* Ba2CsI5 [P21/c, #14]: hybrid DFT (HSE06) calculated band gap 4.63 eV
* F6InSc [P312, #149]: r²SCAN+rVV10, averaged at 300 K mean hole mass 17.32 mₑ
* wurtzite MgSe [P63mc], +2% biaxial strain in the (0001) plane: PET-OMat-S+D3(BJ) (machine-learned potential) mean lattice thermal conductivity at 300 K 17.48 W/(m K), lattice thermal conductivity across the c axis at 300 K 16.82 W/(m K), lattice thermal conductivity along the c axis at 300 K 18.79 W/(m K), mean lattice thermal conductivity at 300 K with a single isotope of each element 18.76 W/(m K)
* As2Ni2Sr [I4/mmm, #139], element: Ni: PBEsol, harmonic lowest optical phonon at Γ (negative if imaginary) by PBEsol -27 cm⁻¹, highest phonon at Γ without the LO shift by PBEsol 237 cm⁻¹, lowest phonon among the waves that double the cell (negative if imaginary) by PBEsol -10 cm⁻¹, most imaginary phonon (negative, or 0 if there is none) by PBEsol -30 cm⁻¹, top of the phonon spectrum by PBEsol 237 cm⁻¹
* KMnSn [P4/nmm, #129]: DFT (PBE) magnetic moment 0.00 μB/atom
* As2CSr [R-3m, #166]: DFT (PBEsol) (remark: doubtful) mean electronic relative permittivity 9.605, long-wavelength refractive index (mean over directions) 3.099
* SrHI [P4/nmm]: r²SCAN+rVV10 density 4.61 g/cm³, cohesive energy 3.30 eV/atom [lab value: density 4.43 g/cm³ (PbClF type, 298 K)]
* SrHfTe6 [Amm2], sheet, 1 layer: PBE+D3(BJ) cleavage energy 0.53 J/m2
* Ba2NiO6U [Fm-3m, #225]: DFT (r2SCAN) density 7.66 g/cm³, energy above competing phases -13 meV/atom, cohesive energy 6.07 eV/atom
* LiNOTi [P-3m1, #164]: r²SCAN+rVV10 density 3.49 g/cm³, cohesive energy 5.52 eV/atom
* F6K2MgPd [Pmma, #51]: DFT (r2SCAN) formation energy -2.83 eV/atom
* BBeRh [Pmn21, #31]: DFT (r2SCAN) density 6.92 g/cm³, energy above competing phases 165 meV/atom, cohesive energy 5.44 eV/atom, states at Fermi level 0.03 per eV per atom
* L12 Pd3Ti, +1.6% axial strain in the [001] direction: DFT-LDA (remark: doubtful) density of states within about 0.2 eV of the Fermi level 0.315 states/eV per atom
* barium gallate (BaGa2O4) [Cm, #8]: hybrid DFT (HSE06) calculated band gap 4.89 eV
* Tl2TiO3 [Cmc21]: DFT (r2SCAN) formation energy -2.00 eV/atom
* ReW [Pm-3m, #221]: PW91 density of states within about 0.2 eV of the Fermi level 0.875 states/eV per atom, Drude plasma energy (mean over directions) 8.760 eV, resistivity times mean free path, ρλ (mean over directions) 4.809 10⁻¹⁶ Ω m²
* Cs2CaSbI [P4/nmm]: optB86b-vdW formation energy -1.15 eV/atom
* anatase TiO2 [I41/amd]: DFT (r2SCAN) density 3.88 g/cm³, cohesive energy 6.77 eV/atom [lab value: density 3.893 g/cm³ (anatase, 298 K, X-ray diffraction), cohesive energy 6.5625 eV per atom (anatase, 0 K)]
* B2 LaMg, +1% axial strain in the [001] direction: DFT (r2SCAN) resistivity times mean free path, ρλ (in the basal plane) 16.29 10⁻¹⁶ Ω m², resistivity times mean free path, ρλ (along c) 15.49 10⁻¹⁶ Ω m², energy relative to the unstrained cell 0.216 meV/atom, uniaxial stress, positive in tension 0.246 GPa
* fcc iridium, under biaxial strain of -3% in the (001) plane: DFT (r2SCAN) resistivity times mean free path, ρλ (in the basal plane) 3.786 10⁻¹⁶ Ω m², resistivity times mean free path, ρλ (along c) 3.270 10⁻¹⁶ Ω m², energy relative to the unstrained cell 61.50 meV/atom, mean in-plane stress, positive in tension -24.35 GPa
* LiCu2Al [Fm-3m]: r²SCAN, for the best-conducting or the mean polarisation energy of the lowest plasmon for the best-conducting or the mean polarisation 13.59 eV
* Au3Bi2Cs2Na [R3m, #160]: r²SCAN+rVV10 volume 33.1 Å³/atom
* CCa2F2N2 [P21/m, #11]: HSE06, of the electrons alone, at long wavelengths birefringence 0.259, refractive index 1.620
* GaMn2NbTi [I4mm, #107]: DFT (r2SCAN) shear modulus 61 GPa, Young's modulus 159 GPa
* LiMg2MnO4 [P4/mmm, #123]: r²SCAN+U magnetic moment 0.50 μB/atom
* F6LaRb3 [P-31c, #163]: DFT (r2SCAN) density 3.37 g/cm³, energy above competing phases 75 meV/atom, cohesive energy 4.62 eV/atom
* cubic caesium calcium iodide: r²SCAN+rVV10 volume 45.6 Å³/atom
* Ag2ZnZr [Fm-3m, #225]: DFT-LDA lowest optical phonon at the zone centre (negative if imaginary) 117.2 cm⁻¹
* cadmium dichloride (CdCl2) [P-3m1, #164]: r²SCAN+D4 calculated band gap 4.26 eV [lab value: CdCl2 (R-3m): band gap 6.4 eV (single crystal, near-normal-incidence reflectance)]
* HfSbTe [P4/nmm, #129]: DFT (r2SCAN) root-mean-square Fermi velocity 6.15 10⁵ m/s, ratio of the middle to the lowest plasma frequency 3.5
* ScGaN2 [R-3m], at 4 GPa: DFT (PBEsol) volume 10.1 Å³/atom
* rock-salt NaCl [Fm-3m]: PET-OMAD-S (machine-learned potential) longitudinal speed of sound in a polycrystal 4.558 km/s, transverse speed of sound in a polycrystal 2.642 km/s, elastic Debye temperature 311.1 K [lab value: longitudinal speed of sound 4.5 km/s (halite, isotropic polycrystal average), transverse speed of sound 2.7 km/s (298 K), Debye temperature 281 K (rock salt)]